Formula  Space group  System  Functional  Atomic volume [Å³ per atom]  expt.
Ni2CuGe4O12  P-1  -  r2SCAN+U  11  -
YV0.5Cr0.5O3  Pnma  random alloy  r2SCAN+U  11  -
Sn2YMg  P4/mmm  -  PET-MAD-S 1.6 (machine-learned potential)  24  -
Sr2CaSe3  P-3m1  -  SCAN  29  -
ordered Ga0.5Al0.5Sb  P-4m2  -  r2SCAN+rVV10  29  -
potassium hydride (KH)  Fm-3m  -  PET-OMat-S (machine-learned potential)  23  volume 23.15 Å³/atom (diffraction)
C38H20F12N4O4Pd2  P-1  -  r2SCAN+rVV10  10  -
Fe13Co2Ir  P4/mmm  -  r²SCAN  12  -
Ni2Pd3PtSi3  Amm2  -  PBEsol  13  -
Ca2Bi2(PO4)3Cl  P1  -  r2SCAN+rVV10  14  -
TcKCsI6  P312  -  r2SCAN+rVV10  49  -
PuRh3  Pm-3m  +3.6% biaxial strain in the (111) plane  PBEsol  16  unstrained PuRh3 (Pm-3m): volume 16.51 Å³/atom (diffraction)
La8AgGa2  C2/m  -  r²SCAN  31  -
NbTa2  I4/mmm  -  r²SCAN  18  -
CuCsS  Cmcm  -  HSE06  39  -
PdO2F  C2221  -3% biaxial strain in the (010) plane  r²SCAN  11  -
Ga3RhTi2  P63/mmc  -  r²SCAN  15  -
SnCaBaF8  Cm  -  r2SCAN+D3(BJ)-ATM  16  -
Ti2Hf  P-6m2  -  SCAN  18  -
MoURbO6  Imma  -  r2SCAN+U  17  -
ordered CdSe0.5Te0.5  Pmn21  -  LDA  30  -
MoNb7  P4/mmm  -  AM05  17  -
Sn4K4As2SbP  Cm  -  SevenNet-l3i5 (machine-learned potential)  34  -
PtZrS2Se2  Pm  -  rVV10  23  -
HfBi2SrO6  R3  under 6 GPa  HSE06  15  -
C4H2F2N2O3  P212121  -  r2SCAN+rVV10  10  volume 11.04 Å³/atom (294 K, diffraction)
Al4CoFe3  P4/mmm  -  PBEsol  11  -
HoTbRb2O4  P2/m  -  r²SCAN  17  -
Ce2FePt3Si4  P-4m2  -  r²SCAN  18  -
Ir2TaZr  Amm2  -  r²SCAN  17  -
Rb2Pd3P2  C2  -  r2SCAN+rVV10  25  -
Hf5Ti2C7  R3m  -  PBEsol  15  -